* GeO₃Zn in Amm2, #38, +3% strain along [010], no Poisson relaxation: HSEsol computed smallest direct gap 3.120 eV
* CdK₄P₂ in R-3m, #166: DFT-LDA computed smallest direct gap 0.785 eV
* CdInPTe in R3m, #160: GW (G0W0 from r2SCAN) computed smallest direct gap 0.527 eV
* MgPb3SnS5 in R3m, (11-20) surface, 6.1 Å film: r2SCAN meta-GGA computed smallest direct gap 0.883 eV
* CdMgS₂ in P3m1, #156: RS-DDH computed smallest direct gap 3.363 eV
* IK₂O₆Y in Fm-3m, #225: HSE06 hybrid DFT computed smallest direct gap 4.435 eV
* S₂Ti in P6₃mc, #186, (0001) plane strained biaxially by +1.6%: LDA (VWN) (remark: doubtful: the gap is so narrow that the bands may be crossed or inverted) computed smallest direct gap 0.350 eV
* BiNbO₄ in Cmc2₁, #36, -1% uniaxial strain parallel to [010]: LAK computed smallest direct gap 3.280 eV; vs measured: BiNbO4 (P-1): optical gap 3.36 eV (at an unstated temperature, by diffuse reflectance, on a polycrystal)
* Li8SnPbO8 in Amm2, on the lattice of Li8SnGeO8: r2SCAN meta-GGA computed smallest direct gap 2.444 eV
* Al₂InO₆Sc in Cm, #8, in the unit cell of InGaAl₂O₆: DFT-LDA computed smallest direct gap 2.935 eV
* HgIn4As4Se in R3m: HSE06 hybrid DFT computed smallest direct gap 0.270 eV
* BrO₂PPb in I4mm, #107: HSE06 hybrid DFT computed smallest direct gap 1.978 eV
* ScAl2BN4 in P2/m, on the lattice of GaAl2BN4: DFT-LDA computed smallest direct gap 1.586 eV
* Br₆Cs₂KY in Fm-3m, #225, (001) plane strained biaxially by +2.4%: AM05 computed smallest direct gap 4.279 eV
* AgInSe₂ in P4₂/m, #84, -0.5% uniaxial strain parallel to [100]: PBEsol+D3 computed smallest direct gap 2.656 eV; vs measured: unstrained AgInSe2 (chalcopyrite, I-42d): band gap 1.23 eV
* C₅₂H₄₆Se₄ in P-1, #2: sX-LDA computed smallest direct gap 2.362 eV